formula & space group & case & theory & remark & result & experimental value \\
\hline
AgPdSe$_4$ & P2/c, monoclinic & - & DFT (r2SCAN) & - & number of electrons in occupied 4d states per Ag atom 9.7; centroid of the occupied Ag 4d PDOS (E$_F$ = 0) -3.95 eV; number of electrons in occupied 4d states per Pd atom 9.0; centroid of the occupied Pd 4d PDOS (E$_F$ = 0) -2.77 eV; number of electrons in occupied 4p states per Se atom 4.3; centroid of the occupied Se 4p PDOS (E$_F$ = 0) -3.21 eV & - \\
C$_{46}$H$_{26}$Br$_6$N$_8$O$_{12}$ & P$\bar{1}$, triclinic & at a pressure of 1.5 GPa & PBEsol+D3 & - & calculated direct band gap 1.295 eV & - \\
CaGe$_2$Sc & Amm2, orthorhombic & - & DFT (r2SCAN) & - & ω$_p$ 3.33 eV; rms band velocity at the Fermi level 3.99 ×10⁵ m/s; product of electrical resistivity ρ and carrier mean free path λ 18.9 ×10⁻¹⁶ Ω m²; smallest principal plasma frequency 1.67 eV; highest plasma frequency ω$_p$ in any direction 4.79 eV; product of resistivity and electron mean free path along the most favourable axis 9.29 ×10⁻¹⁶ Ω m² & - \\
N$_4$Zr$_3$ & Pnma, orthorhombic & C$_{\mathrm{N}}$ defect, multiplicity 4, Wyckoff letter c, fractional position 0.36, 0.25, 0.48 & r2SCAN with HSE06 band edges & - & trap level E$_t$ − E$_v$ (+3/-1) 0.49 eV; trap depth E$_c$ − E$_t$ (+3/-1) 1.49 eV & - \\
Pd6Pt2Al & P42/mnm & - & DFT (r2SCAN) & - & principal component of the electric field gradient at the aluminum site 0.57 ×10²¹ V/m²; Al-site field-gradient asymmetry parameter 0.23; modulus of the aluminum nuclear quadrupole coupling e²Qq/h 2.04 MHz; position of the highest-frequency peak in the aluminum NQR spectrum 0.604 MHz & - \\
Bi$_2$Cs$_2$HgK$_2$ & R$\bar{3}$m, rhombohedral & - & r2SCAN+rVV10 & - & E(VB) − E(VB−1) 0.10 eV & - \\
Al$_2$CaO$_7$Sb$_2$ & R32, rhombohedral & calculated at 300 K & DFT (r2SCAN) & - & 50% thermal conductivity accumulation frequency 49 cm^-1; 90% thermal conductivity accumulation frequency 127 cm^-1 & - \\
Ga$_3$IrZr$_3$ & Cmcm, orthorhombic & - & DFT (r2SCAN) & - & Bader partial charge averaged over Zr sites 1.42 e; Bader partial charge averaged over Ir sites -1.74 e; Bader partial charge averaged over Ga sites -0.84 e & - \\
AsBi$_2$Te$_3$Y$_6$ & C2/m, monoclinic & - & r2SCAN+rVV10 & - & centroid of the occupied Te 5p PDOS (E$_F$ = 0) -4.30 eV & - \\
Rh2CrIn & Fm-3m & - & r2SCAN+SOC & - & Rh orbital magnetic moment (spin quantization axis along [1 1 $\bar{1}$]) -0.021 μB; Rh orbital magnetic moment (spin quantization axis along [1 $\bar{1}$ 0]) -0.005 μB & - \\
CuWO4 & P-1 & - & DFT (r2SCAN) & - & energy above hull (E$_{hull}$) 46 meV per atom; crystal binding energy relative to isolated atoms 5.62 eV/atom; D$_{calc}$ 7.09 g/cm^3; formation energy with SOC -1.744 eV/atom & density = 7.5 g/cm³ (298 K), formation enthalpy = -1.9088 eV/atom (298 K) \\
C$_{12}$H$_{15}$NOS & P$\bar{1}$, triclinic & - & r2SCAN+rVV10 & - & number of electrons in occupied 2p states per C atom 2.8; centre of gravity of the occupied C 2p states with respect to the top of the valence band -5.39 eV; number of electrons in occupied 1s states per H atom 0.6; centre of gravity of the occupied H 1s states with respect to the top of the valence band -5.98 eV; number of electrons in occupied 2p states per O atom 4.7; centre of gravity of the occupied O 2p states with respect to the top of the valence band -3.61 eV & - \\
B$_4$Br$_5$La$_4$ & C2/m, monoclinic & - & r2SCAN+rVV10 & - & unscreened free-carrier plasma energy ħω_p 1.68 eV; minimum unscreened plasma energy over polarizations 0.11 eV; lowest plasmon energy 1.61 eV; width of the transparent region above the plasmon frequency 0.00 eV; percentage of solar radiation absorbed by an opaque slab 70 %; VLT (10 nm film) 55 % & - \\
CaLi$_2$Sn$_2$Te$_4$ & R$\bar{3}$m, rhombohedral & H$_{\mathrm{i}}$ defect & r2SCAN, against HSE06's band edges & - & donor ionisation energy (E$_C$ − E$_D$) 1.13 eV; acceptor transition level relative to the valence band maximum 0.45 eV; deepest defect energy level (above the VBM or below the CBM, whichever is closer) 0.45 eV; H⁺ interstitial formation energy at the top of the valence band (chemical potential from H$_2$ gas) 1.47 eV & - \\
Se$_7$Sn$_5$ & C2/m, monoclinic & - & r2SCAN+rVV10 & without LO-TO splitting & maximum zone-center phonon frequency (no LO-TO splitting) 194 cm^-1 & - \\
Ag$_6$AuPd & P$\bar{6}$m2, hexagonal & - & DFT (r2SCAN) & - & Bader partial charge averaged over Pd sites -0.24 e; Bader partial charge averaged over Ag sites 0.09 e; Bader partial charge averaged over Au sites -0.33 e & - \\
AgAu$_4$Cu & C2/m, monoclinic & - & DFT (r2SCAN) & - & Cu–Au nearest-neighbor distance 2.80 Å; d$_{NN}$(Au–Au) 2.82 Å; Ag–Au nearest-neighbor distance 2.85 Å & - \\
CuGe$_2$PdSr & I$\bar{4}$m2, tetragonal & - & DFT (r2SCAN) & - & ω$_p$ 5.5 eV; Fermi-surface rms of the electron group velocity 0.68 ×10⁶ m/s; electron–phonon coupling-weighted log-average phonon energy ħω_log 10 meV; coupling-weighted RMS phonon energy 14 meV; EPC constant λ × second moment of the phonon energy ⟨ω²⟩ 120 meV²; median phonon energy weighted by α²F(ω)/ω 8.9 meV & - \\
NaScTe$_2$ & P6$_3$/mmc, hexagonal & - & r2SCAN+rVV10 & - & calculated energy band gap 0.89 eV & NaScTe2 (R-3m): band gap = 1.2 eV (powder, optical absorption) \\
AuBaLaSTe$_2$ & Cmcm, orthorhombic & - & r2SCAN+rVV10 & - & principal component of the electric field gradient at the barium site -0.76 ×10²¹ V/m²; modulus of the barium nuclear quadrupole coupling e²Qq/h 4.33 MHz; position of the highest-frequency peak in the barium NQR spectrum 2.17 MHz; principal component of the electric field gradient at the lanthanum site -4.27 ×10²¹ V/m²; La-site field-gradient asymmetry parameter 0.20 & - \\
I$_2$LaO$_2$Y & P4mm, tetragonal & - & hybrid DFT (HSE06) & - & calculated direct band gap 4.61 eV; calculated E$_g$ (with SOC) 4.08 eV; calculated smallest same-k valence-to-conduction gap with SOC 4.25 eV & - \\
Cr$_3$O$_8$P$_2$ & P2$_1$/c, monoclinic & - & r2SCAN+U & - & slope of E$_g$ versus pressure 1.1 meV/GPa; calculated dE_g/d ln V -0.11 eV; calculated volume deformation potential of the minimum direct band gap -0.39 eV; volume scaling exponent of the magnetic moment 0.10; bulk modulus B 103 GPa & - \\
DyLiO$_2$ & Pnma, orthorhombic & - & r2SCAN+rVV10 & - & atomic volume 12.3 Å³ per atom & DyLiO2 (P21/c): volume = 13.18 Å³/atom (diffraction) \\
YFe2SiC & Cmcm & - & DFT (r2SCAN) & - & ρλ product along the least favorable axis 41.0 ×10⁻¹⁶ Ω m² & - \\
Ba$_2$BiPd$_4$Sn$_3$ & C222, orthorhombic & Pb$_{\mathrm{Sn}}$ defect (5-fold site), 1 out of 9 & DFT-PBEsol & - & density of states within about 0.4 eV of the Fermi energy 0.526 states/eV per atom & - \\
wurtzite HgS & - & - & hybrid DFT (HSE06) & - & calculated energy band gap 0.46 eV & HgS (cinnabar (alpha), P3121): band gap = 2.1 eV (direct) \\
D03-ordered AlFe$_3$ & - & - & DFT (r2SCAN) & - & volume scaling exponent of the magnetic moment 0.75; bulk modulus B 150 GPa & bulk modulus = 144 GPa (single crystal, single-crystal elastic constants) \\
LiPu$_3$S$_8$Sc$_3$ & R$\bar{3}$m, rhombohedral & - & DFT (r2SCAN) & - & electron effective mass in the ab plane 2.7 m_e; electron m* (∥ c) 6.2 m_e & - \\
AsBi$_3$Te$_6$ & R3m, rhombohedral & - & r2SCAN+rVV10 & - & slope of E$_g$ versus pressure -99.2 meV/GPa; calculated dE_g/d ln V 2.77 eV; calculated volume deformation potential of the minimum direct band gap 2.77 eV; bulk modulus B 28.0 GPa & - \\
K4Ac3PuO8 & R-3m & - & DFT (r2SCAN) & - & magnetisation μ$_{0M}$ 0.19 T & - \\
chalcopyrite AgGaSe$_2$ & - & Ga$_{\mathrm{i}}$ defect & hybrid DFT (HSE06) & further charges may be stable & trap level E$_t$ − E$_v$ (+1/0) 1.42 eV; donor ionization energy (+1/0) 0.01 eV & - \\
amorphous B45Si32Zr23 oxynitride with 20% N & - & - & r2SCAN+rVV10 & a learned potential made the glass & material density 3.080 g/cm^3; Young's modulus 75.564 GPa; mean cationic coordination number ⟨CN⟩ 3.952; average bond distance 1.720 Å; energy of formation -2.525 eV/atom & - \\